HSE06 hybrid DFT run on hcp strontium finished: V/N = 57.4 A^3/atom; vs experiment: Sr (Fm-3m): volume = 56.32 Å³/atom (diffraction)
r2SCAN meta-GGA run on BeGeN2 (P-4m2) finished: V/N = 9.2 A^3/atom
HSE06 hybrid DFT run on NRbS3 (R3m, #160) (remark: doubtful: it relaxed to a cell whose proportions differ from the given one's by over 8%) finished: V/N = 29.5 A^3/atom
MACE-MPA-0+D3(BJ) (machine-learned potential) run on LiOTl (Pmmn, #59) finished: V/N = 18.3 A^3/atom
r2SCAN meta-GGA run on Au2Ca3Ga4 (C2/m, #12) finished: V/N = 21.5 A^3/atom
r2SCAN+rVV10 run on GaTe1−xSx (x = 0.75) (P63/mmc, #194), disordered solid solution finished: V/N = 24.1 A^3/atom
DFT-LDA run on AsF5Fr2O (I4mm, #107), -1.6% uniaxial strain along [110] finished: V/N = 19.7 A^3/atom
r2SCAN meta-GGA run on Mn6SbO12 (R-3) finished: V/N = 10.4 A^3/atom
r2SCAN meta-GGA run on CGa2Hf4N (P-3m1, #164) finished: V/N = 15.8 A^3/atom
HSE06 hybrid DFT run on HfTiWCu (Imm2) finished: V/N = 16.4 A^3/atom
MACE-MPA-0 (machine-learned potential) run on LiLa2AgO2Te2 (P-4m2) finished: V/N = 22.0 A^3/atom
Stillinger-Weber (force field) run on ordered Cd0.5Zn0.5Se (R3m, #160), -2% biaxial strain in the (0001) plane finished: V/N = 24.4 A^3/atom
r2SCAN meta-GGA run on AsCoGePt (P3m1, #156) finished: V/N = 15.2 A^3/atom
r2SCAN meta-GGA run on ordered Mg0.2Cd0.8O (I-4, #82) finished: V/N = 15.3 A^3/atom
rev-vdW-DF2 run on HfS3SeTi (Cm, #8) finished: V/N = 21.2 A^3/atom
OFR2 run on InSe (indium monoselenide) (I4/mmm, #139) finished: V/N = 24.4 A^3/atom